DFT results

Compound & Space group & Case & Functional & Remark & Result & measured \\
\hline
rhombohedral LiGaGeO$_4$ & R-3, rhombohedral & T = 600 K & r2SCAN & - & frequency below which heat is carried in 100 nm grains (50%) 55 cm-1; frequency below which heat is carried in 100 nm grains (90%) 170 cm-1 & - \\
cubic Li$_2$AgSb & F-43m, cubic & (110) slab, Li$_2$AgSb termination above Li$_2$AgSb & r2SCAN & - & calculated gap at face 0.53 eV & - \\
a-Hf$_{33.33}$O$_{66.67}$ & - & O-site N (NO), ⟨…⟩ over sites & HSE06 & this method failed its lab check; a learned potential made the glass & transition level above valence band (+1/0) 2.15 eV; transition level below conduction band (+1/0) 3.47 eV; transition level above valence band (0/-1) 1.89 eV; transition level below conduction band (0/-1) 3.73 eV; transition level above valence band (+1/-1) 2.02 eV; transition level below conduction band (+1/-1) 3.60 eV & - \\
V5Mo4Rh & P4/mmm & (101) surface, 5.9 Å film & r²SCAN+SOC & - & density of states within about 0.2 eV of the Fermi level 0.903 states/eV per atom & - \\
Zn4Sb2Te3 & P-4m2 & - & r²SCAN+rVV10 & - & magnetic moment 0.00 μB/atom & - \\
monoclinic K$_3$PmY$_2$S$_6$ & C2/m, monoclinic & - & r²SCAN+rVV10 shifted to the HSE06 gap & - & refractive index at 589 nm (perpendicular to the ab plane) 2.16; refractive index at 589 nm (along b) 2.29; refractive index at 589 nm (along a) 2.29 & - \\
GaAs/In0.25Al0.5Ga0.25As0.1875P0.8125 on GaAs(001) & - & - & HSE06 with spin–orbit coupling & - & electron barrier from the first layer into the second 0.0991 eV; hole barrier from the first layer into the second 0.601 eV; calculated first layer's gap 1.30 eV; calculated second layer's gap 2.00 eV & - \\
SrHfO3 & Pnma & on the r2SCAN structure & G0W0@PBE & - & calculated least direct gap 6.28 eV & SrHfO3 (Pnma): band gap 6.1 eV (film, spectroscopic ellipsometry) \\
Mg2GeS4 & Pnma & - & r2SCAN & - & electronic permittivity 4.92; ionic permittivity 4.41; refractive index 2.22; birefringence 0.144; reflectance below the gap 0.143; electronic polarisability 19.5 Å³ per formula unit & - \\
tetragonal Ba$_2$Zn$_3$In$_4$Sn & P-4m2, tetragonal & - & r2SCAN & - & absorption of a small sphere in water (400 to 700 nm) 13 μm²/μm³; absorption of a small sphere in water (700 to 1350 nm) 5.9 μm²/μm³ & - \\
orthorhombic YZnAl$_2$ & Cmcm, orthorhombic & - & r2SCAN & - & interband ε2 (3 eV) 23; interband ε2 (5 eV) 7.0 & - \\
NiIrZnSn & F-43m & - & r2SCAN & - & interband ε2 (3 eV) 11; interband ε2 (5 eV) 9.8 & - \\
rhombohedral OsTlBr$_6$ & R-3m, rhombohedral & [11-20] axis strained uniaxially by +1.5% & r2SCAN & - & volume 32.4 Å³/atom & - \\
rhombohedral Sc$_6$OsO$_{12}$ & R-3, rhombohedral & - & r2SCAN & - & cohesive energy with spin-orbit coupling 6.74 eV/atom & - \\
Co1 Ge2 La2 Ru1 & P$\bar{4}$m2 & - & r2SCAN & - & volume 21.3 Å³/atom & - \\
a-Te$_{75}$Si$_{14}$As$_{11}$ & - & - & r²SCAN+rVV10 & a learned potential made the glass & density 5.088 g/cm³; Young's modulus 18.402 GPa; mean coordination 2.454; mean bond length 2.646 Å; formation energy 0.070 eV/atom & - \\
NaCuTiS3 & Pnma & Cu vacancy & r²SCAN with HSE06 band edges & further charges may be stable & unpaired electrons (charge 0) 1; unpaired electrons (charge -1) 0.00 & - \\
monoclinic C$_6$H$_{16}$Cl$_4$MnN$_2$ & P2$_1$/m, monoclinic & - & r²SCAN+rVV10 & - & field gradient Vzz (N) -1.51 ×10²¹ V/m²; field gradient's asymmetry (N) 0.09; quadrupole coupling size (N) 0.748 MHz; highest NQR line (N) 0.579 MHz; field gradient Vzz (Mn) -2.39 ×10²¹ V/m²; field gradient's asymmetry (Mn) 0.75 & - \\
V$_2$CAs MAX phase & - & - & r2SCAN & - & resistivity at 300 K (a) 35 μΩ cm; resistivity at 300 K (c) 22 μΩ cm & resistivity 130 μΩ cm (300 K) \\
Na3AlO3 & P21/c & - & r2SCAN & - & calculated band gap 3.51 eV & - \\
rhombohedral Sr$_2$Pd$_3$Ge & R-3m, rhombohedral & - & r2SCAN & - & shear modulus 24.7 GPa; Young's modulus 67.6 GPa; Poisson ratio 0.37; density 7.71 g/cm³; hydrostatic bulk modulus 83.8 GPa; universal anisotropy index 1.9 & - \\
monoclinic CrVS$_3$ & P2$_1$/m, monoclinic & - & r2SCAN & - & shear modulus 45.7 GPa; Young's modulus 113 GPa; Poisson ratio 0.23; density 3.79 g/cm³; hydrostatic bulk modulus 68.9 GPa; universal anisotropy index 0.54 & - \\
cubic MgRhPtIn & F-43m, cubic & - & r2SCAN & - & reflectance (450 nm) 47 %; reflectance (550 nm) 46 %; reflectance (633 nm) 54 %; reflectance (650 nm) 55 % & - \\
trigonal TlVSbI$_6$ & P312, trigonal & - & r²SCAN+U+rVV10 & - & formation energy -0.54 eV/atom & - \\